{"compound": "AgRhF4", "space_group": "Cmmm, orthorhombic", "method": "r2SCAN", "formation energy [eV/atom]": -1.56}
{"compound": "hexagonal TiB2", "method": "LAK", "formation energy [eV/atom]": -1.09, "measured": "formation enthalpy = -328.5 kJ/mol, or -1.135 eV/atom (298 K, solute-solvent drop calorimetry)"}
{"compound": "CsNiPS4", "space_group": "I4/mcm, tetragonal", "method": "r²SCAN+rVV10", "formation energy [eV/atom]": -0.73}
{"compound": "h-YInO3", "method": "RPBE", "formation energy [eV/atom]": -2.40}
{"compound": "Cs2MoOBr5", "space_group": "I4mm, tetragonal", "method": "HSE06", "remark": "doubtful: it includes the strain energy of another functional's geometry", "formation energy [eV/atom]": -1.53}
{"compound": "Ba4CaSe5", "space_group": "R-3m", "method": "MACE-MPA-0 (machine-learned potential)", "formation energy [eV/atom]": -2.03}
{"compound": "BaSc2AgZn", "space_group": "I4mm, tetragonal", "method": "AM05", "formation energy [eV/atom]": -0.01}
{"compound": "CoGeN2", "space_group": "P6_3/mmc, hexagonal", "method": "HSE06", "formation energy [eV/atom]": 0.61}
{"compound": "HfZrNi2Sn2", "space_group": "Pm, monoclinic", "method": "r2SCAN", "formation energy [eV/atom]": -0.72}
{"compound": "SnAtBr", "space_group": "Pnma, orthorhombic", "method": "r²SCAN+rVV10", "formation energy [eV/atom]": -0.60}
{"compound": "Ti6C2N3", "space_group": "C2/m, monoclinic", "method": "r2SCAN", "formation energy [eV/atom]": -1.54}
{"compound": "BeHg3SeTe3", "space_group": "R3m, rhombohedral", "method": "PBEsol", "formation energy [eV/atom]": -0.15}
{"compound": "Zn2SiO4", "space_group": "I-42d", "method": "HSE06", "formation energy [eV/atom]": -2.15, "measured": "Zn2SiO4 (R-3): formation enthalpy = -1643 kJ/mol (298 K, Kubaschewski's thermochemical tables)"}
{"compound": "ZnTa2N4", "space_group": "Pmn21", "method": "r2SCAN", "formation energy [eV/atom]": -0.94}
{"compound": "AgCu3Ni4O12", "space_group": "Im-3, cubic", "method": "r²SCAN+U", "formation energy [eV/atom]": -0.64}
{"compound": "rock-salt NaBr", "method": "PET-OMATPES (a learned potential that was trained on r²SCAN), at its own relaxed structure and not DFT's", "formation energy [eV/atom]": -1.82, "measured": "formation enthalpy = -1.86 eV/atom (298 K)"}
{"compound": "Na3Al2As3", "space_group": "Cmcm, orthorhombic", "method": "r2SCAN", "formation energy [eV/atom]": -0.65}
{"compound": "LaRu2SiC", "space_group": "Cmcm, orthorhombic", "method": "r2SCAN", "formation energy [eV/atom]": -0.61}
{"compound": "Ba2CaMg9", "space_group": "R-3m, rhombohedral", "method": "r2SCAN", "formation energy [eV/atom]": -0.04}
{"compound": "Ru3Si2B2", "space_group": "Cmmm, orthorhombic", "method": "PBEsol", "formation energy [eV/atom]": -0.30}
{"compound": "TaNb2WS8", "space_group": "P-6m2", "method": "rev-vdW-DF2", "formation energy [eV/atom]": -1.13}
{"compound": "MgGeO3", "space_group": "P2_1/m, monoclinic", "system": "2D sheet, 1 monolayer", "method": "r²SCAN+rVV10", "remark": "doubtful: it includes the strain energy of another functional's geometry", "formation energy [eV/atom]": -2.33}
{"compound": "Rb3U3ZrS8", "space_group": "R-3m, rhombohedral", "method": "r²SCAN+rVV10", "formation energy [eV/atom]": -1.78}
{"compound": "Cs2NaTlAs2", "space_group": "Ibam, orthorhombic", "method": "r²SCAN+rVV10", "formation energy [eV/atom]": -0.55}
{"compound": "CeCuInS3", "space_group": "Cmcm", "method": "r2SCAN", "formation energy [eV/atom]": -1.22}
{"compound": "La4Co3Ge8", "space_group": "Pmm2, orthorhombic", "method": "r2SCAN", "formation energy [eV/atom]": -0.66}
{"compound": "Hg3Zn2Te5", "space_group": "Cm, monoclinic", "method": "PET-OMat-S (machine-learned potential)", "formation energy [eV/atom]": -0.28}
{"compound": "HfTiWN3", "space_group": "I4mm, tetragonal", "method": "r²SCAN+SOC", "formation energy [eV/atom]": -1.23}
{"compound": "Cu2CrTi3(PO4)6", "space_group": "P1, triclinic", "method": "r²SCAN+U", "formation energy [eV/atom]": -2.53}
{"compound": "V3O3(PO4)2", "space_group": "P21/c", "method": "r²SCAN+U", "formation energy [eV/atom]": -2.44}
{"compound": "Mg2NbN3", "space_group": "C2/c, monoclinic", "method": "r2SCAN", "formation energy [eV/atom]": -1.24}
{"compound": "La2Cu3AuGa4", "space_group": "P-4m2, tetragonal", "method": "r2SCAN", "formation energy [eV/atom]": -0.55}